Computed values

Within r2SCAN meta-GGA, Ta5Nb4Pt [P4/mmm] is found to have an unscreened intraband plasma energy of 5.85 eV, a minimum unscreened plasma energy over polarizations of 4.57 eV, a lowest plasmon energy of 21.77 eV, a localised surface plasmon Q factor (−ε_1/ε_2) for 633 nm light of 0.45, an absorptance averaged over the solar spectrum in the opaque limit of 32 % and a VLT (10 nm film) of 26 %.
Within DD-RSH-CAM, a Nb substitutional on Ti in Mg6TiO8 [Fm-3m] is found to have a (+/0) defect level above the top of the valence band of 5.21 eV and a (+/0) defect level below the bottom of the conduction band of 2.55 eV.
Within r2SCAN+rVV10, ordered Cd0.5Zn0.5Te [Cm] is found to have a C11 of 74.9 GPa, a C12 of 30.1 GPa, a C13 of 36.3 GPa, a C22 of 70.2 GPa, a C23 of 35.5 GPa and a C33 of 69.4 GPa.
Within r2SCAN meta-GGA, Mg6Pd2AlGa [Pmm2] (-0.5% uniaxial strain along [010]) is found to have a volume per atom of 19.0 Å^3/atom.
Experiment gives PbS (Fm-3m) a volume of 26.06 Å³/atom (250 K, diffraction). Within optB88-vdW, galena (lead(II) sulfide) [Fm-3m] is found to have a volume per atom of 28.1 Å^3/atom.
RbSc(SeO4)2 [P-3] was studied in r2SCAN meta-GGA, where its volume per atom equals 16.5 Å^3/atom.
Within r2SCAN meta-GGA, SrRhPt [Imma] is found to have an interband imaginary permittivity ε″ at 0.5 eV of 38, an interband imaginary permittivity ε″ at 0.75 eV of 55, an interband imaginary permittivity ε″ at 1 eV of 47, an interband imaginary permittivity ε″ at 1.25 eV of 38, an interband imaginary permittivity ε″ at 1.5 eV of 35 and an interband imaginary permittivity ε″ at 2 eV of 18.
Within r2SCAN+rVV10, orthorhombic KO(110) on a cubic Ge(110) substrate is found to have a work of separation of 0.787 J/m^2, a shortest interatomic distance across the interface of 1.91 Å and an interface dipole of -3.66 eV.